Calculated properties

- B2 Pb1 Te4 (I422, no. 97): PBEsol average volume per atom 26.3 Å^3/atom
- Pd-Co-Au compound PdCoAu₆ (I4/mmm, no. 139): EAM (force field) average volume per atom 16.0 Å^3/atom
- SrMgCoGa2 (P4/mmm): MACE-MPA-0 (machine-learned potential) average volume per atom 21.3 Å^3/atom
- Cl1 Nd1 O3 Se1 (Pnma, no. 62): r2SCAN average volume per atom 17.0 Å^3/atom; vs measured: volume 16.87 Å³/atom (diffraction)